Calculated properties

C6H4ClNO2 (P1) by HSE06+D3(BJ) → lowest Γ-point phonon frequency excluding acoustic modes (imaginary reported as negative) 60.94 cm-1
ScPtCu (Cmcm, orthorhombic) by PET-OMat-S (machine-learned potential) → lowest Γ-point phonon frequency excluding acoustic modes (imaginary reported as negative) 83.01 cm-1
In4Al3Sb2As5 (R3m, rhombohedral) by PET-MAD-S 1.6 (machine-learned potential) → lowest Γ-point phonon frequency excluding acoustic modes (imaginary reported as negative) 25.75 cm-1
Ba3PtO4 (I4/mmm, tetragonal), -1% (001) biaxial strain by PBEsol → lowest Γ-point phonon frequency excluding acoustic modes (imaginary reported as negative) -30.74 cm-1, ⟨ε∞⟩ 5.709, n∞ (orientational average) 2.389, extraordinary minus ordinary refractive index -0.241
La2Au (P-3m1, trigonal), at the lattice parameters of La2Ir by PET-OMat-S (machine-learned potential) → lowest Γ-point phonon frequency excluding acoustic modes (imaginary reported as negative) 64.22 cm-1
NbMoN (P4/nmm), +2% biaxial strain in the (001) plane, other dimensions held by r2SCAN → lowest Γ-point phonon frequency excluding acoustic modes (imaginary reported as negative) 133.0 cm-1
InAl2As2Sb (Pm, monoclinic) by r2SCAN → lowest Γ-point phonon frequency excluding acoustic modes (imaginary reported as negative) 32.62 cm-1
Cs2HgGeSe4 (I-42m, tetragonal) by PBEsol → lowest Γ-point phonon frequency excluding acoustic modes (imaginary reported as negative) 34.50 cm-1
HgZn2CdSSe3 (Cm, monoclinic), +1.5% (001) biaxial strain, out-of-plane dimension fixed by Stillinger-Weber (force field) → lowest Γ-point phonon frequency excluding acoustic modes (imaginary reported as negative) 62.47 cm-1
MoSi2C3 (P63mc, hexagonal) by MACE-MPA-0 (machine-learned potential) → lowest Γ-point phonon frequency excluding acoustic modes (imaginary reported as negative) 73.40 cm-1
K2Li2SeTe (P4mm, tetragonal), -2.4% uniaxial deformation along [110] by PET-OMat-S (machine-learned potential) → lowest Γ-point phonon frequency excluding acoustic modes (imaginary reported as negative) 77.05 cm-1
GaIn4N5 (I-4m2, tetragonal), at the lattice parameters of ScIn4N5 by PET-MAD-S 1.6 (machine-learned potential) → lowest Γ-point phonon frequency excluding acoustic modes (imaginary reported as negative) 82.72 cm-1
HfAlC2 (P4/mmm, tetragonal) by PBEsol → lowest Γ-point phonon frequency excluding acoustic modes (imaginary reported as negative) 153.3 cm-1, phonon-limited basal-plane resistivity at 300 K 29.02 micro-ohm cm, phonon contribution to the c-axis resistivity at 300 K 14.13 micro-ohm cm, total EPC strength λ 0.723, electron mean free path at 300 K 4.609 nm
Hf4CuGeC2 (P-6m2) by PBEsol → lowest Γ-point phonon frequency excluding acoustic modes (imaginary reported as negative) 40.70 cm-1
stishovite (SiO2), -3% uniaxial deformation along [100] by PBEsol → lowest Γ-point phonon frequency excluding acoustic modes (imaginary reported as negative) 226.7 cm-1, average κL at 300 K 91.21 W/m·K, lattice thermal conductivity perpendicular to the c axis at 300 K 74.62 W/m·K, lattice contribution to the c-axis thermal conductivity at 300 K 124.4 W/m·K, mean phonon thermal conductivity κph at 300 K, excluding phonon-isotope scattering 93.44 W/m·K; vs measured: unstrained SiO2 (P42/mnm): thermal conductivity 80 W/(m K) (single crystal, 295 K, time-domain thermoreflectance)
W2NiAl3 (R-3m) by PET-OMat-S (machine-learned potential) → lowest Γ-point phonon frequency excluding acoustic modes (imaginary reported as negative) 97.13 cm-1
TiFe2Co2Au (Imm2, orthorhombic), +2% (001) biaxial strain, out-of-plane dimension fixed by r2SCAN (remark: doubtful) → lowest Γ-point phonon frequency excluding acoustic modes (imaginary reported as negative) 103.5 cm-1
CoIn2 (I4/mcm, tetragonal) by PET-OMat-S (machine-learned potential) → lowest Γ-point phonon frequency excluding acoustic modes (imaginary reported as negative) 60.25 cm-1
OsPdP (F-43m, cubic), at the lattice parameters of OsPdAs by r2SCAN → lowest Γ-point phonon frequency excluding acoustic modes (imaginary reported as negative) 173.6 cm-1
Rb2LiAlF6 (P-3m1, trigonal), -1% (11-20) biaxial strain by r2SCAN → lowest Γ-point phonon frequency excluding acoustic modes (imaginary reported as negative) 55.04 cm-1
Au5InP (P4/mmm) by PET-OMat-S (machine-learned potential) → lowest Γ-point phonon frequency excluding acoustic modes (imaginary reported as negative) 20.41 cm-1
Mg2HfZn6 (P6/mmm, hexagonal) by SevenNet-l3i5 (machine-learned potential) → lowest Γ-point phonon frequency excluding acoustic modes (imaginary reported as negative) 62.01 cm-1
Sc2Au (I4/mmm, tetragonal) by PBEsol → lowest Γ-point phonon frequency excluding acoustic modes (imaginary reported as negative) 119.3 cm-1, reflectance at 589 nm 57.75 %, n at 589 nm 1.956, n at 193 nm 1.731, extinction coefficient at 193 nm 2.448
HfSc3Ga4Sb4 (I4mm), on the lattice of HfTi3Ga4Sb4 by r2SCAN → lowest Γ-point phonon frequency excluding acoustic modes (imaginary reported as negative) 63.36 cm-1
Ta2Si3C5 (P3m1, trigonal), -0.75% uniaxial deformation along [0001] by r2SCAN → lowest Γ-point phonon frequency excluding acoustic modes (imaginary reported as negative) 63.69 cm-1
SrCuO6I (P312, trigonal), +0.75% uniaxial deformation along [1-100] by SevenNet-0+D3(BJ) (machine-learned potential) → lowest Γ-point phonon frequency excluding acoustic modes (imaginary reported as negative) 109.3 cm-1
W3MoSe8 (P-6m2, hexagonal), +1.2% (0001) biaxial strain by GFN1-xTB (tight binding) (remark: doubtful: it relaxed to a cell whose proportions differ from the given one's by over 8%) → lowest Γ-point phonon frequency excluding acoustic modes (imaginary reported as negative) 13.92 cm-1
KRbAg2O4 (Amm2, orthorhombic), at 2.5 GPa by r2SCAN → lowest Γ-point phonon frequency excluding acoustic modes (imaginary reported as negative) 40.61 cm-1, ⟨ε∞⟩ 4.193, n∞ (orientational average) 2.048
C40 NbSi2 (P6222, hexagonal) by PBEsol → lowest Γ-point phonon frequency excluding acoustic modes (imaginary reported as negative) 141.9 cm-1
Cd2Hg2SSe3 (P3m1, trigonal) by PET-OMAD-S (machine-learned potential) → lowest Γ-point phonon frequency excluding acoustic modes (imaginary reported as negative) 19.70 cm-1, average κL at 300 K 0.870 W/m·K, lattice thermal conductivity perpendicular to the c axis at 300 K 0.981 W/m·K, lattice contribution to the c-axis thermal conductivity at 300 K 0.648 W/m·K, mean phonon thermal conductivity κph at 300 K, excluding phonon-isotope scattering 0.877 W/m·K
Ag2GaSn (P4/mmm, tetragonal) by MACE-MPA-0 (machine-learned potential) → lowest Γ-point phonon frequency excluding acoustic modes (imaginary reported as negative) 43.54 cm-1
Y3GaC (Pm-3m, cubic) by PBEsol (remark: doubtful: differences from other cells or methods may come from unequal k-meshes, smearings or other settings) → lowest Γ-point phonon frequency excluding acoustic modes (imaginary reported as negative) 90.15 cm-1